Formula  Symmetry  System  Functional  Remark  Result  lab value
orthorhombic FeSi₂Ti  Pbam  -  r2SCAN  -  bare plasma frequency ωpl 1.40 eV; root-mean-square Fermi velocity 1.42 ×10⁵ m/s; ρ0λ product 38.2 ×10⁻¹⁶ Ω m²; lowest Drude plasma frequency 1.05 eV; maximum plasma energy ħω_p 1.83 eV; product of bulk resistivity and mean free path (ρ0λ) along the optimal axis 24.6 ×10⁻¹⁶ Ω m²  -
monoclinic Se₂Te  P2  -  r2SCAN+rVV10  -  Vzz at the Te nucleus -69.9 ×10²¹ V/m²; asymmetry parameter of the electric field gradient at Te 0.33  -
cubic GaHf₃  Pm3̄m  -  r2SCAN  -  Hf 5d projected DOS at the Fermi level (states/eV per Hf atom) 0.78; Ga 4s projected DOS at the Fermi level (states/eV per Ga atom) 0.022; Ga 4p projected DOS at the Fermi level (states/eV per Ga atom) 0.26  -
chalcopyrite AgFeSe2  I-42d  -  HSE06  -  theoretical direct gap Eg^dir 1.81 eV; theoretical band gap including spin-orbit coupling 1.67 eV  band gap 0.23 eV (chalcopyrite)
orthorhombic PtZn₂Zr  Cmcm  -  r2SCAN  -  Vzz at the Zr nucleus 7.21 ×10²¹ V/m²; asymmetry parameter of the electric field gradient at Zr 0.56; magnitude of the Zr quadrupole coupling constant 30.7 MHz; highest NQR transition frequency for Zr 8.73 MHz; Vzz at the Zn nucleus 2.82 ×10²¹ V/m²; asymmetry parameter of the electric field gradient at Zn 0.73  -
cubic strontium nitrate  Pa3̄  -  r2SCAN  -  polycrystalline shear modulus G 13.9 GPa; polycrystalline elastic modulus E 37.1 GPa; isotropic Poisson's ratio 0.331; elastic tensor component C11 48.0 GPa; elastic tensor component C12 31.0 GPa; elastic tensor component C13 31.0 GPa  shear modulus 11.5 GPa (293 K, Hill average of single-crystal elastic constants), Young's modulus 36 GPa (298 K, Hill average of single-crystal elastic constants), Poisson's ratio 0.347 (293 K, Hill average of single-crystal elastic constants), C11 42.81 GPa (298 K), C12 29.21 GPa (293 K, ultrasonic)
Pnma SrHfO₃(001) with a Pm3̄m TmIn₃(110) overlayer  -  -  r2SCAN+rVV10  this method failed a lab check: work of separation  interface separation energy 1.69 J/m²  -
rhombohedral AuGaTe₂  R3̄m  -  MS0  -  N(E) within ~0.2 eV of EF 0.482 states/eV per atom; Fermi velocity averaged over the Fermi surface 9.174 10⁵ m/s  -
cinnabar (mercury sulfide)  -  Dy atom occupying a Hg lattice site, at the allowed chemical potentials that minimize its formation energy  r2SCAN+rVV10 with HSE06 band edges  -  formation energy in the +1 charge state with the Fermi level at the valence band maximum -0.04 eV; formation energy in the -1 charge state with the Fermi level at the valence band maximum 3.99 eV  -
Fd-3m Ge(110) on P-4m2 AlInP2(100) [zincblende (110)]  -  -  r2SCAN+rVV10  not checked against measurements  valence band offset Ev(film) − Ev(substrate) 1.23 eV; conduction band offset Ec(film) − Ec(substrate) -0.21 eV  -
Zr2Fe3Co  P63/mmc  -  r2SCAN  -  local magnetic moment on Zr -0.58 Bohr magnetons; local magnetic moment on Fe 2.65 Bohr magnetons; local magnetic moment on Co 1.82 Bohr magnetons  -
monoclinic AgCu₂Zn₈  C2/m  -  r2SCAN  -  ħω_p (intraband, unscreened) 8.61 eV; minimum unscreened plasma energy over polarizations 7.84 eV; energy of the lowest-lying plasmon 11.86 eV; Q_LSP (−ε′/ε″) at 633 nm 0.99; solar-weighted absorptance of an optically thick sample 21 %; visible light transmittance of a 10 nm film 17 %  -
trigonal Al₃As₄In₃N₂  P3m1  -  r2SCAN  -  lowest optical phonon frequency at Γ (imaginary shown as negative) 32.72 cm^-1  -
tetragonal BiNbO₆Sc  P4₂nm  -  r2SCAN  -  imaginary dielectric function ε2 (interband only) at 3 eV 3.5; imaginary dielectric function ε2 (interband only) at 5 eV 7.3  -
tetragonal Hf₃O₈Zr  I4̄2m  -  r2SCAN  -  ordinary refractive index 2.232; refractive index for light polarized along the c axis 2.117  -
L-antimony(III) oxyfluoride(001) slab  -  top layer Sb, then O  r2SCAN+rVV10  -  surface energy σ 0.3 J/m²  -